Simulation summary

| Formula | Symmetry | Case | Method | Result | experiment |
|---|---|---|---|---|---|
| LiOsWO6 | Pbcn, orthorhombic | - | r²SCAN+rVV10 | ΔHf -1.8 eV per atom | - |
| In2AlPAs2 | I-4m2, tetragonal | - | DFT-PBEsol | lowest zone-center optical phonon frequency (negative if imaginary) 56.45 cm^-1 | - |
| FeAs2 | Pnnm | - | GW (G₀W₀@PBE) | calculated Eg 0.4 eV | band gap = 0.22 eV (marcasite/loellingite type, thermal gap, from slope Eg/2kT, intrinsic above 170 K, resistivity vs temperature) |
| Rb3Pd2H3 | I4/mmm, tetragonal | - | DFT (r2SCAN) | ρ 4.28 g/cm3; energy relative to the most stable decomposition products 31 meV atom⁻¹; cohesive energy per atom 2.43 eV per atom | - |
| TlLuCdTe3 | Cmcm, orthorhombic | - | r²SCAN+rVV10 | magnetization M 0.0 Bohr magnetons per atom | - |
| Li2CaMo2N4 | R-3m | - | DFT (r2SCAN) | ρ 5.68 g/cm3; energy relative to the most stable decomposition products 3 meV atom⁻¹; cohesive energy per atom 4.88 eV per atom | - |
| RbVMoO6 | Cc, monoclinic | - | DFT (r2SCAN) | high-frequency dielectric constant 4.91; min. optical phonon freq. 26 cm^-1; highest phonon frequency at Γ with the non-analytical term correction 952 cm^-1; largest principal refractive index 2.28; largest principal value of Z*(Mo) 10.17 e | - |
| NbRuB3 | Cmcm, orthorhombic | - | r²SCAN, from the optical spectrum | conduction-electron plasma energy 4.27 eV | - |
| AcAuAl2 | Cmcm, orthorhombic | - | DFT (r2SCAN) | ρ 8.37 g/cm3; energy relative to the most stable decomposition products 88 meV atom⁻¹; cohesive energy per atom 4.16 eV per atom; DOS at the Fermi level 0.31 per eV per atom | - |
| CsCl-type MgPd | - | - | PET-OMat-S (machine-learned potential) | mean atomic volume 16 Å³ per atom | volume = 15.78 Å³/atom (diffraction) |
| MgBNi3 | Pm-3m | - | DFT-PBEsol | Poisson's ratio (Voigt–Reuss–Hill average) 0.358; polycrystalline longitudinal sound velocity 6.119 km/s; shear sound speed (polycrystalline) 2.877 km/s; elastic Debye temperature θD 431.4 K | - |
| A15 V3Sn | Pm-3n, cubic | - | DFT-PBEsol | lowest zone-center optical phonon frequency (negative if imaginary) 93.38 cm^-1 | - |
| hexagonal ReB2 | P6_3/mmc, hexagonal | - | DFT-PBE | mean atomic volume 9 Å³ per atom | volume = 9.08 Å³/atom (diffraction) |
| Li6NICl2 | C2/m, monoclinic | - | hybrid DFT (HSE06) | mean atomic volume 19 Å³ per atom | - |
| cubic CsSnBr3 | - | - | r²SCAN+D3(BJ) | mean atomic volume 39 Å³ per atom | - |
| NbCoSn | I-4m2, tetragonal | Pt_Co, doped at 1 in 8, biaxially strained by -1.5% in the (001) plane | DFT-PBEsol | substitution energy E_sub 0.3 eV | - |
| MnCl2 | C2/m, monoclinic | - | DFT-PBE | ΔHf -1.1 eV per atom | MnCl2 (R-3m): formation enthalpy = -482 kJ/mol (298 K) |
| ZnIn2Se2S2 | C2, monoclinic | - | optB86b-vdW | mean atomic volume 25 Å³ per atom | - |
| EuNiIn2 | Cmcm, orthorhombic | - | DFT-PBE | mean atomic volume 23 Å³ per atom | volume = 22.41 Å³/atom (diffraction) |
| BaCl2 | P-62m | - | r²SCAN+rVV10 | mean atomic volume 29 Å³ per atom | BaCl2 (Fm-3m): volume = 32.95 Å³/atom (diffraction) |
| GaBP2 | P3m1, trigonal | - | DFT-PBEsol | ρ 3.803 g/cm3; average distance from each atom to its closest neighbor 2.074 Å; cell length a 3.487 Å; c 5.907 Å; ⟨d⟩ from the B site to its 4 NNs 2.070 Å | - |
| La3InB | Pm-3m, cubic | - | DFT (r2SCAN) | ΔHf -0.3 eV per atom | - |
| NiTiN2 | I41/amd | - | DFT (r2SCAN) | ρ 6.09 g/cm3; cohesive energy per atom 5.64 eV per atom | - |
| Pb4SeSTe2 | P4/mmm, tetragonal | - | PET-MAD-S 1.6 (machine-learned potential) | mean atomic volume 32 Å³ per atom | - |